Simulation summary

Compound, Symmetry, System, Theory, Remark, Result, lab value
BaPt3Cu2, P6/mmm, -, r2SCAN, "metallic, and in good metals electrons carry most of the heat", electronic thermal conductivity from the Wiedemann–Franz law at 300 K 40 W/m-K; Pugh's ratio B/G 2.26; speed of sound (longitudinal) 4.13 km s⁻¹; transverse sound velocity 2.18 km s⁻¹; average acoustic velocity 2.43 km s⁻¹; characteristic Debye temperature Θ 276 K; minimum lattice thermal conductivity 0.69 W/m-K, -
LaPdSn, P-62m, -, r2SCAN, "metallic, and in good metals electrons carry most of the heat", electronic thermal conductivity from the Wiedemann–Franz law at 300 K 16 W/m-K; Pugh's ratio B/G 2.14; speed of sound (longitudinal) 4.12 km s⁻¹; transverse sound velocity 2.21 km s⁻¹; average acoustic velocity 2.47 km s⁻¹; characteristic Debye temperature Θ 255 K; minimum lattice thermal conductivity 0.57 W/m-K, -
Y3PtGa3Si2, P-62m, -, r2SCAN, "metallic, and in good metals electrons carry most of the heat", electronic thermal conductivity from the Wiedemann–Franz law at 300 K 12 W/m-K; Pugh's ratio B/G 2.09; speed of sound (longitudinal) 4.73 km s⁻¹; transverse sound velocity 2.56 km s⁻¹; average acoustic velocity 2.85 km s⁻¹; characteristic Debye temperature Θ 317 K; minimum lattice thermal conductivity 0.76 W/m-K, -
SrPt4Ag, F-43m, -, r2SCAN, "metallic, and in good metals electrons carry most of the heat", electronic thermal conductivity from the Wiedemann–Franz law at 300 K 29 W/m-K; Pugh's ratio B/G 2.59; speed of sound (longitudinal) 3.98 km s⁻¹; transverse sound velocity 2.01 km s⁻¹; average acoustic velocity 2.25 km s⁻¹; characteristic Debye temperature Θ 254 K; minimum lattice thermal conductivity 0.64 W/m-K, -
BaMgPt2Al, I-4m2, -, r2SCAN, "metallic, and in good metals electrons carry most of the heat", electronic thermal conductivity from the Wiedemann–Franz law at 300 K 45 W/m-K; Pugh's ratio B/G 2.82; speed of sound (longitudinal) 3.61 km s⁻¹; transverse sound velocity 1.77 km s⁻¹; average acoustic velocity 1.99 km s⁻¹; characteristic Debye temperature Θ 212 K; minimum lattice thermal conductivity 0.51 W/m-K, -
Sc5SbTe5, C2/m, -, r2SCAN+rVV10, "metallic, and in good metals electrons carry most of the heat", electronic thermal conductivity at 300 K from the Wiedemann–Franz law (r2SCAN) 20 W/m-K; Pugh's ratio B/G 1.53; speed of sound (longitudinal) 4.44 km s⁻¹; transverse sound velocity 2.63 km s⁻¹; average acoustic velocity 2.91 km s⁻¹; characteristic Debye temperature Θ 289 K; minimum lattice thermal conductivity 0.60 W/m-K, -
DyPdZn, P-62m, -, r2SCAN, "metallic, and in good metals electrons carry most of the heat", electronic thermal conductivity from the Wiedemann–Franz law at 300 K 14 W/m-K; Pugh's ratio B/G 3.73; speed of sound (longitudinal) 3.73 km s⁻¹; transverse sound velocity 1.66 km s⁻¹; average acoustic velocity 1.87 km s⁻¹; characteristic Debye temperature Θ 208 K; minimum lattice thermal conductivity 0.55 W/m-K, -
Sc2TaC2, C2/c, -, r2SCAN, "metallic, and in good metals electrons carry most of the heat", electronic thermal conductivity from the Wiedemann–Franz law at 300 K 27 W/m-K; Pugh's ratio B/G 1.31; speed of sound (longitudinal) 6.69 km s⁻¹; transverse sound velocity 4.11 km s⁻¹; average acoustic velocity 4.54 km s⁻¹; characteristic Debye temperature Θ 553 K; minimum lattice thermal conductivity 1.4 W/m-K, -
Mg5ZnIn, P4/mmm, -, r2SCAN, "metallic, and in good metals electrons carry most of the heat", electronic thermal conductivity from the Wiedemann–Franz law at 300 K 110 W/m-K; Pugh's ratio B/G 1.88; speed of sound (longitudinal) 4.78 km s⁻¹; transverse sound velocity 2.67 km s⁻¹; average acoustic velocity 2.97 km s⁻¹; characteristic Debye temperature Θ 315 K; minimum lattice thermal conductivity 0.71 W/m-K, -
Ba, Im-3m, -, r2SCAN, "metallic, and in good metals electrons carry most of the heat", electronic thermal conductivity from the Wiedemann–Franz law at 300 K 30 W/m-K; Pugh's ratio B/G 1.43; speed of sound (longitudinal) 2.16 km s⁻¹; transverse sound velocity 1.30 km s⁻¹; average acoustic velocity 1.44 km s⁻¹; characteristic Debye temperature Θ 106 K; minimum lattice thermal conductivity 0.16 W/m-K, "longitudinal speed of sound 2080 m/s (bcc, 293 K), transverse speed of sound 1.28 km/s, Debye temperature 110 K (compiled low-temperature limit)"
Ru2Al3, I4/mmm, temp. 300 K, r2SCAN, "metallic, and in good metals electrons carry most of the heat; the lattice part leaves out scattering by electrons, so may be too high", electronic thermal conductivity from the Wiedemann–Franz law at 300 K 87 W/m-K; lattice thermal conductivity (κl) along [100] 20 W/m-K; LTC along the b-axis 20 W/m-K; κ_lat (c axis) 9.9 W/m-K, -
D022 TaPd3, I4/mmm, at 300 K, r2SCAN, "metallic, and in good metals electrons carry most of the heat; the lattice part leaves out scattering by electrons, so may be too high", electronic thermal conductivity from the Wiedemann–Franz law at 300 K 74 W/m-K; lattice thermal conductivity (κl) along [100] 11 W/m-K; LTC along the b-axis 11 W/m-K; κ_lat (c axis) 9.5 W/m-K, -
lithium, Fm-3m, -, r2SCAN, "metallic, and in good metals electrons carry most of the heat", electronic thermal conductivity from the Wiedemann–Franz law at 300 K 84 W/m-K; Pugh's ratio B/G 2.73; speed of sound (longitudinal) 5.93 km s⁻¹; transverse sound velocity 2.94 km s⁻¹; average acoustic velocity 3.30 km s⁻¹; characteristic Debye temperature Θ 356 K; minimum lattice thermal conductivity 0.86 W/m-K, "Li (Im-3m): longitudinal speed of sound 5.48 km/s (polycrystal, 295 K, ultrasonic pulse-echo), Debye temperature 335 K (calorimetric); Li (phase not stated): transverse speed of sound 2820 m/s (83 K)"
Ni2AuSn4, R-3m, -, r2SCAN, "metallic, and in good metals electrons carry most of the heat", electronic thermal conductivity from the Wiedemann–Franz law at 300 K 74 W/m-K; Pugh's ratio B/G 2.34; speed of sound (longitudinal) 4.07 km s⁻¹; transverse sound velocity 2.13 km s⁻¹; average acoustic velocity 2.38 km s⁻¹; characteristic Debye temperature Θ 262 K; minimum lattice thermal conductivity 0.64 W/m-K, -
barium monosilicide, Cmcm, -, r2SCAN, "metallic, and in good metals electrons carry most of the heat", electronic thermal conductivity from the Wiedemann–Franz law at 300 K 11 W/m-K; Pugh's ratio B/G 1.65; speed of sound (longitudinal) 3.82 km s⁻¹; transverse sound velocity 2.21 km s⁻¹; average acoustic velocity 2.45 km s⁻¹; characteristic Debye temperature Θ 231 K; minimum lattice thermal conductivity 0.46 W/m-K, -
LaRh2Zn4, P4_2/mnm, -, r2SCAN, "metallic, and in good metals electrons carry most of the heat", electronic thermal conductivity from the Wiedemann–Franz law at 300 K 36 W/m-K; Pugh's ratio B/G 4.49; speed of sound (longitudinal) 4.14 km s⁻¹; transverse sound velocity 1.72 km s⁻¹; average acoustic velocity 1.94 km s⁻¹; characteristic Debye temperature Θ 225 K; minimum lattice thermal conductivity 0.64 W/m-K, -